Simulation summary

NbPd3Zn2 in P4/mmm
functional: r2SCAN
volume: 15 Å³ per atom

Na3PaS4 in Cmmm
functional: r2SCAN
volume: 23 Å³ per atom

Ho4N2S3 in C2/m
functional: r2SCAN
volume: 21 Å³ per atom

SnGe2Si in P-4m2
functional: r2SCAN
volume: 25 Å³ per atom

double perovskite Sr2YNbO6
functional: HSEsol
volume: 14 Å³ per atom
measured: volume = 14.05 Å³/atom (293 K, diffraction)

Y3Pd2Cd in P4/mmm
functional: r2SCAN
volume: 23 Å³ per atom

CaBe8N6 in P-6
functional: r2SCANh
volume: 8 Å³ per atom

FrKTl2Cl8 in I-4
functional: r2SCAN+rVV10
volume: 33 Å³ per atom

ZnTiO3 in R-3, ordered R-3 structure with 38% unlike-atom pairs
functional: r2SCAN
volume: 10 Å³ per atom

MgTe in P42/mnm, at 1 GPa
functional: optB88-vdW
volume: 35 Å³ per atom
measured: MgTe (P63mc) at ambient pressure: volume = 33.00 Å³/atom (diffraction)

CsRbSr2Bi2 in P4mm
functional: r2SCAN+rVV10
volume: 48 Å³ per atom

ScMgPd in P-62m
functional: r2SCAN
volume: 19 Å³ per atom

Li6Ga5N7 in R3m
functional: r2SCAN
volume: 10 Å³ per atom

TaO(PO4) in Imm2
functional: r2SCAN
volume: 12 Å³ per atom
measured: TaO(PO4) (P21/c): volume = 14.08 Å³/atom (diffraction)

In2PAs in Pm
functional: PET-MAD-S 1.6 (machine-learned potential)
volume: 27 Å³ per atom

TlGaUCl6 in P-31c
functional: r2SCAN+U
volume: 34 Å³ per atom

Cd2SbCl in R3m
functional: PET-OMAD-S (machine-learned potential)
volume: 32 Å³ per atom

FeCo8 in C2/m
functional: PBEsol
volume: 11 Å³ per atom

ZnVF6 in R-3m
functional: r2SCAN-L
volume: 11 Å³ per atom

Fr2NaEuCl6 in Fm-3m
functional: r2SCAN+rVV10
volume: 31 Å³ per atom

Ca2SnPb3Te6 in C2
functional: r2SCAN
volume: 34 Å³ per atom

fluorite-type PtIn2
functional: r2SCAN+rVV10
volume: 22 Å³ per atom
measured: volume = 21.48 Å³/atom (diffraction)

Fe2RhAl3 in P4/mmm
functional: r2SCAN
volume: 13 Å³ per atom

Be3Zn3TeSe5 in Cm
functional: HSE06
volume: 21 Å³ per atom